{"compound": "hcp Tb", "method": "B3LYP", "mean atomic volume [Å³ per atom]": 34.0, "experimental value": "volume = 31.97 Å³/atom (diffraction)"}
{"compound": "Sn₂AgLa₈", "space_group": "C2/m", "method": "r²SCAN", "shortest La–Ag bond length [Å]": 3.13, "shortest La–Sn bond length [Å]": 3.32}
{"compound": "MgNSe3", "space_group": "R-3", "method": "LDA", "mean atomic volume [Å³ per atom]": 19.6}
{"compound": "non-crystalline Hf0.67Y0.33O1.16N0.45", "method": "r2SCAN+rVV10", "remark": "a learned potential made the glass", "specific heat capacity in the harmonic approximation at 500 K [kJ/(kg K)]": 0.337, "specific heat capacity in the harmonic approximation at 600 K [kJ/(kg K)]": 0.348}
{"compound": "PtOF₂", "space_group": "Pca2₁", "system": "conduction-band electrons", "method": "r2SCAN+SOC", "remark": "The undoped crystal's own electrons and holes change the coefficient by 10 μV/K or more up to 10¹⁸ per cm³ at 600 K and up to 10¹⁹ at 900 K, and the second set's often at heavier doping and lower temperature too. Those values hang on the gap, and on giving electrons and holes the same relaxation time. r2SCAN usually makes a gap too narrow. HSE06 gives these bands a gap of 2.24 eV", "Seebeck coefficient S at T = 900 K and doping concentration 1e+18 cm⁻³ [μV/K]": -401, "Seebeck coefficient S at T = 900 K and doping concentration 1e+19 cm⁻³ [μV/K]": -494, "Seebeck coefficient S at T = 900 K and doping concentration 1e+20 cm⁻³ [μV/K]": -355, "Seebeck coefficient S at T = 900 K and doping concentration 1e+21 cm⁻³ [μV/K]": -179}
{"compound": "MgNiAu6", "space_group": "P4/mmm", "system": "neutral Mg-on-Au antisite (site 1 of 2), 32-atom cell", "method": "r²SCAN", "near-Fermi-level density of states (DOS, window half-width ≈ 0.4 eV) [states/eV per atom]": 0.425}
{"compound": "ordered PtSe₀.₅S₀.₅", "space_group": "P-4m2", "method": "r²SCAN", "calculated energy gap [eV]": 0.53}
{"compound": "InZnCsCl₄", "space_group": "P2₁/m", "method": "r2SCAN+rVV10", "shortest Zn–Cl bond length [Å]": 2.24, "shortest In–Cl bond length [Å]": 2.96, "shortest Cs–Cl bond length [Å]": 3.39}
{"compound": "Co₃MnHf₂", "space_group": "P6₃/mmc", "method": "r2SCAN+SOC", "orbital moment μ_L of Co for spins parallel to the c axis [μB]": 0.102, "orbital magnetic moment of cobalt with spins along the a axis [μB]": 0.089}
{"compound": "ZnGa2S4", "space_group": "P-42m", "system": "S on Zn's site, in the growth that favours it most", "method": "r2SCAN with HSE06 band edges", "remark": "further charges may be stable", "formation energy with the Fermi level at midgap [eV]": 1.84}
{"compound": "P63/mmc Mo2GaC(0001) on P21/c La2Si2O7(001)", "method": "r2SCAN+rVV10 with HSE06 band edges", "remark": "this method failed a lab check: a barrier's change between two metals on one substrate", "φ_Bn [eV]": 2.87, "φ_Bp [eV]": 4.08}
{"compound": "GaAuSiF₆", "space_group": "P3", "method": "r²SCAN", "formation energy per atom [eV per atom]": -2.69}
{"compound": "CrN", "space_group": "I4/mmm", "system": "-3% axial strain in the [100] direction", "method": "LDA", "net magnetization [μ_B/atom]": 0.00}
{"compound": "RuCa₂Si₂", "space_group": "C2/m", "method": "r²SCAN", "shear modulus G [GPa]": 45.0, "elastic modulus (E) [GPa]": 110, "Poisson's ratio": 0.22, "density ρ [g cm⁻³]": 3.80, "bulk modulus [GPa]": 60.3, "universal anisotropy index A^U": 0.95}
{"compound": "AlCu₃LiSbO₆", "space_group": "P6₃22", "method": "r²SCAN", "net magnetization [μ_B/atom]": 0.00}
{"compound": "fcc Au (111)/orthorhombic SrCO₃ (001)", "method": "r2SCAN+rVV10", "remark": "this method failed a lab check: work of separation", "work of separation W_sep [J/m2]": 0.458}
{"compound": "C₁₀H₁₆O₅", "space_group": "P1", "method": "r2SCAN+rVV10", "energy above the convex hull [meV atom⁻¹]": 186, "atomization energy per atom [eV per atom]": 4.54, "density ρ [g cm⁻³]": 1.44}
{"compound": "TaMn₃O₈", "space_group": "Immm", "method": "HSE06", "largest atomic magnetic moment [μB]": 3.26, "magnetisation μ_0M [T]": 0.00, "energy of the lowest non-ferromagnetic order relative to the ferromagnetic state [meV per magnetic atom]": -10}
{"compound": "AgBrF₃", "space_group": "P1", "method": "r2SCAN+rVV10", "in-plane hole effective mass m*_h,∥ [m0]": 1.5, "effective hole mass for density of states calculations [m0]": 3.1, "effective density of states in the valence band at 300 K [cm⁻³]": 1.4e+20, "spacing between the uppermost valence band and the next one of like spin [eV]": 0.23, "depth of the opposite-spin valence-band top below the VBM [eV]": 0.01}
{"compound": "PaLiKSe₃", "space_group": "P2₁/m", "method": "r2SCAN+rVV10", "per-atom electron population of the occupied K(3p) states": 6.0, "K 3p-band center vs. VBM (occupied states) [eV]": -14.56, "per-atom electron population of the occupied Pa(6d) states": 2.4, "per-atom electron population of the occupied Pa(5f) states": 1.8, "Pa 5f-band center vs. VBM (occupied states) [eV]": -1.03, "per-atom electron population of the occupied Se(4p) states": 4.7}
{"compound": "PdZn/β-Ga₂O₃ (010) metal-semiconductor junction", "method": "r2SCAN with HSE06 band edges", "remark": "this method failed its lab check", "φ_Bn [eV]": 0.54, "φ_Bp [eV]": 3.65}
{"compound": "ordered Mg₂RuGe₀.₅Si₀.₅", "space_group": "P-6m2", "method": "r²SCAN", "formation energy per atom [eV per atom]": -0.30}
{"compound": "BiSnAu₂In (010)", "space_group": "C2/m", "system": "8.9 Å slab", "method": "PBEsol", "average nearest-neighbor distance [Å]": 2.790, "geometric slab thickness excluding atomic radii [Å]": 7.054, "shortest interatomic contact [Å]": 2.719}
{"compound": "Al₈ZrSc₃", "space_group": "R3m", "method": "r²SCAN", "C11 [GPa]": 217, "C12 [GPa]": 42.4, "C13 [GPa]": 46.6, "C33 [GPa]": 212, "C44 [GPa]": 90.0, "C14 [GPa]": 5.4}